DFT results

In₃MnMg₂S₈ [C2/m, monoclinic] by hybrid DFT (HSE06) => electronic part of the relative permittivity (εel) 6.53, n 2.56, double refraction 0.178, sub-bandgap reflectance 0.191, electronic polarizability 47.2 Å³ per formula unit
RbGa₃Se₂O₆F₆ [P6₃mc, hexagonal] by DFT (r2SCAN) => electronic part of the relative permittivity (εel) 2.57, lattice contribution to the static dielectric constant 5.69, n 1.60, double refraction 0.061, sub-bandgap reflectance 0.054, electronic polarizability 21.5 Å³ per formula unit
Al₄SrS₇ [Pmn2₁, orthorhombic] by DFT (r2SCAN) => electronic part of the relative permittivity (εel) 4.36, lattice contribution to the static dielectric constant 6.33, n 2.09, double refraction 0.019, sub-bandgap reflectance 0.124, electronic polarizability 35.0 Å³ per formula unit
AgBi2NbO6 [P21/c] by hybrid DFT (HSE06) => electronic part of the relative permittivity (εel) 5.73, n 2.39, double refraction 0.118, sub-bandgap reflectance 0.169, electronic polarizability 21.5 Å³ per formula unit
MnZn₄Te₄Se [I4̄, tetragonal] by r2SCAN+rVV10 and PBEsol+U => electronic part of the relative permittivity (εel) 8.36, lattice contribution to the static dielectric constant 2.58, n 2.89, double refraction 0.003, sub-bandgap reflectance 0.236, electronic polarizability 46.6 Å³ per formula unit
Sn₄Mn₃CaO₁₂ [Im3̄, cubic] by hybrid DFT (HSE06) => electronic part of the relative permittivity (εel) 4.06, n 2.01, double refraction 0.000, sub-bandgap reflectance 0.113, electronic polarizability 28.7 Å³ per formula unit
2H-tin disulfide by hybrid DFT (HSE06) => electronic part of the relative permittivity (εel) 6.45, n 2.54, double refraction 0.491, sub-bandgap reflectance 0.189, electronic polarizability 10.7 Å³ per formula unit [observed: electronic permittivity 7.6 (in the basal plane), refractive index 2.16 (at 589 nm, least principal value), size of the birefringence 0.69 (CdI2 type, single crystal, at 690 nm)]
K3NaP2O6F2 [P-3m1] by DFT (r2SCAN) => electronic part of the relative permittivity (εel) 2.19, lattice contribution to the static dielectric constant 3.62, n 1.48, double refraction 0.020, sub-bandgap reflectance 0.037, electronic polarizability 14.1 Å³ per formula unit
AlNaSiO₄ [P2₁3, cubic] by hybrid DFT (HSE06) => electronic part of the relative permittivity (εel) 2.18, n 1.48, double refraction 0.000, sub-bandgap reflectance 0.037, electronic polarizability 6.64 Å³ per formula unit [observed: AlNaSiO4 (carnegieite): size of the birefringence 0.004 (single crystal, at 589 nm); AlNaSiO4 (nepheline, P63): refractive index 1.537 (at 589 nm)]
Bi2(SO4)3 [R-3c] by hybrid DFT (HSE06) => electronic part of the relative permittivity (εel) 2.73, n 1.65, double refraction 0.031, sub-bandgap reflectance 0.060, electronic polarizability 25.8 Å³ per formula unit
potassium plumbate (K₂PbO₃) [Cmc2₁, orthorhombic] by hybrid DFT (HSE06) => electronic part of the relative permittivity (εel) 3.24, n 1.80, double refraction 0.250, sub-bandgap reflectance 0.081, electronic polarizability 11.3 Å³ per formula unit
Eu₂(C₂O₄)(HPO₃)₂·4H₂O [P1̄, triclinic] by r2SCAN and HSE06 => electronic part of the relative permittivity (εel) 2.55, lattice contribution to the static dielectric constant 3.95, n 1.60, double refraction 0.088, sub-bandgap reflectance 0.053, electronic polarizability 26.4 Å³ per formula unit
Cu₃O₂H₂F₄ [P2₁/c, monoclinic] by hybrid DFT (HSE06) => electronic part of the relative permittivity (εel) 2.69, n 1.64, double refraction 0.082, sub-bandgap reflectance 0.059, electronic polarizability 9.56 Å³ per formula unit
Cr₂F₇ [Imma, orthorhombic] by r2SCAN+U and HSE06 => electronic part of the relative permittivity (εel) 2.45, lattice contribution to the static dielectric constant 2.92, n 1.56, double refraction 0.023, sub-bandgap reflectance 0.048, electronic polarizability 9.35 Å³ per formula unit
CaNiO3 [P63mc] by r2SCAN+U (remark: has imaginary modes) => electronic part of the relative permittivity (εel) 5.83, n 2.41, double refraction 0.664, sub-bandgap reflectance 0.172, electronic polarizability 8.26 Å³ per formula unit, highest longitudinal-optic (LO) polar mode frequency 707 cm^-1
BaMnO2Se [Cmcm] by r2SCAN and HSE06 => electronic part of the relative permittivity (εel) 4.67, lattice contribution to the static dielectric constant 5.72, n 2.16, double refraction 0.191, sub-bandgap reflectance 0.135, electronic polarizability 13.6 Å³ per formula unit